First-principles data

compound & space group & system & method & bulk modulus K [GPa] & expt. \\
\hline
paramontroseite VO₂ & - & - & r²SCAN & 88 & VO2 (monoclinic M1, P21/c): bulk modulus 194 GPa (single crystal, 300 K, single-crystal XRD equation of state) \\
MgSe & P6₃/mmc & - & r2SCAN+rVV10 & 55 & MgSe (Fm-3m): bulk modulus 62.8 GPa (powder, energy-dispersive X-ray diffraction under pressure) \\
B-Ta₂O₅ & - & - & r2SCAN+rVV10 & 142 & - \\
Pt₂RbSe₃ & R-3m & - & r2SCAN+rVV10 & 34 & - \\
inverse spinel Fe₂NiO₄ & Imma & - & PBE & 173 & Fe2NiO4 (Fd-3m): bulk modulus 187.7 GPa (polycrystal, 298 K, adiabatic) \\
CrH3 & Pm-3m & - & r²SCAN & 142 & - \\
LaHAt₂ & R3m & on the lattice of LaFAt2 & HSE06+D3 & 13 & - \\
vacancy-ordered double perovskite WCs₂Cl₆ & - & - & r²SCAN & 12 & - \\
Au₃Ca₄Si & Pmm2 & - & r²SCAN & 51 & - \\
Al₂Pt₄LaMg & R-3m & - & PET-OMAD-S (machine-learned potential) & 124 & - \\
D023 Ag₃Mg & I4/mmm & - & r²SCAN & 88 & - \\
CsCl-type ZnTm & - & - & OFR2 & 76 & bulk modulus 70.7 GPa (300 K) \\
Ta₂AuAgS₄ & P-3m1 & - & r²SCAN & 111 & - \\
Nb₁₅MnLaBa₇O₄₈ & P1 & - & r²SCAN & 106 & - \\
Co₂Ge & Pnma & - & PBEsol & 213 & - \\
Sc₆TeO₁₂ & R-3 & - & r²SCAN & 178 & - \\
W₇Mg₃N₁₂ & P-31m & - & r²SCAN & 281 & - \\
Y2AgAu3Ga4 & P-4m2 & - & r²SCAN & 108 & - \\
Au₈PtPd₂ & C2/m & - & r²SCAN & 169 & - \\
MgGeAs₂ & I-42d & - & r2SCAN+rVV10 & 61 & - \\
Co3Rh2Ir4 & C2/m & - & r²SCAN & 281 & - \\
Al₃GaInSb₅ & Imm2 & - & r²SCAN & 53 & - \\
GaCd₄MgLi₇Ge₃O₁₆ & P1 & - & r²SCAN & 86 & - \\
ZnHf6N3 & P21/m & - & r²SCAN & 167 & - \\